cubic Mg2Si, -3% [001] uniaxial strain by r2SCAN+rVV10 => V/N 20.6 Å³ per atom [lab value: unstrained Mg2Si (Fm-3m): volume 21.22 Å³/atom (diffraction)]
Ag2InRhF8 [P2, monoclinic] by r2SCAN+rVV10 => theoretical density 5.57 g cm⁻³, formation energy with respect to competing phases 63 meV/atom, E_coh per atom 3.73 eV atom⁻¹
LiAu3Al4Ge [Imm2, orthorhombic], wavelength: 633, thickness: 10 by PBEsol => b* color value (+ yellow, − blue) 7, C* 10, total solar absorptance of a smooth, flat surface 28 %, visible light transmittance of a film 10 nm thick 37 %, bandwidth of hyperbolic dispersion 0.00 eV, 633 nm reflectivity contrast between light polarizations 3 points
SrCaMn2O6 [C222_1, orthorhombic] by r2SCAN+U => theoretical density 4.88 g cm⁻³, formation energy with respect to competing phases 14 meV/atom
CeRhIn [P-62m] by PBEsol => magnetic moment per atom 0.00 μ_B/atom
V2Te2O7F2 [P-1] by r2SCAN+rVV10 => theoretical density 5.10 g cm⁻³, formation energy with respect to competing phases 12 meV/atom, E_coh per atom 4.89 eV atom⁻¹
Au2Pb [Pbcn, orthorhombic] by r2SCAN => theoretical density 15.38 g cm⁻³, formation energy with respect to competing phases 8 meV/atom, E_coh per atom 3.28 eV atom⁻¹, DOS at the Fermi level 0.15 per eV per atom
ZnO, -2.25% equibiaxial strain in (0001) by rigid-ion Morse (force field) => E(ε) − E(0) 7.566 meV/atom, direction-averaged in-plane stress σip (positive for tension) -4.792 GPa
Zr2Ti2GaAl3 [P2/m] by MACE-MPA-0 (machine-learned potential) => E_f -0.41 eV atom⁻¹
Na2BrCl3 [R-3m] by HSE06 => computed bandgap 3.30 eV
Fe [Fm-3m, cubic] by PBEsol (remark: doubtful) => length of lattice vector a 3.403 Å, theoretical density 9.414 g cm⁻³, average nearest-neighbour interatomic distance 2.406 Å, shortest interatomic contact 2.406 Å [lab value: a = 3.59 Å (fcc, metastable fcc phase); Fe (α, Im-3m): density 7.87 g/cm³]
MgCdSe2 [R3m, rhombohedral] by PBE (remark: without LO-TO splitting) => highest phonon wavenumber at q = 0 (without LO–TO splitting) 270 cm^-1
MoVC2 [R-3m, rhombohedral] by PET-MAD-S 1.6 (machine-learned potential) => lowest Γ-point phonon frequency excluding acoustic modes (imaginary reported as negative) -33.98 cm^-1
NaTi2(AsO4)3 [R-3c, rhombohedral] by HSE06 => computed bandgap 4.33 eV
Cs2Cd6Te7 [P-3, trigonal] by HSE06 => computed minimum direct band gap 2.07 eV
ReNiOs [P2_1/m, monoclinic] by r2SCAN => bulk modulus 357 GPa